Calculated properties

compound & theory & lowest ω_opt(Γ) (< 0 if imaginary) [cm⁻¹] & average linear thermal expansion coefficient at room temperature [ppm/°C] & linear thermal expansion coefficient perpendicular to the c axis at room temperature [ppm/°C] & linear expansion coefficient α∥c at room temperature [ppm/°C] & Gruneisen gamma at room temperature & isobaric heat capacity Cp at room temperature [J/(mol K)] & expt. \\
\hline
alpha-quartz SiO₂ & PET-OMAD-S (machine-learned potential) & 123.1 & 5.584 & 4.726 & 7.301 & 0.289 & 45.66 & linear thermal expansion coefficient = 14.6 10⁻⁶/K (low quartz, polycrystal, 273 to 683 K), linear thermal expansion coefficient = 12.2 10⁻⁶/K (in the basal plane, 293 K), linear thermal expansion coefficient = 14 10⁻⁶/K (low quartz, along c, 273 to 833 K), Grüneisen parameter = 0.7 (α, high-temperature limit, thermal expansion data), heat capacity = 44.7 J/(mol K) (quartz, single crystal, 300 K) \\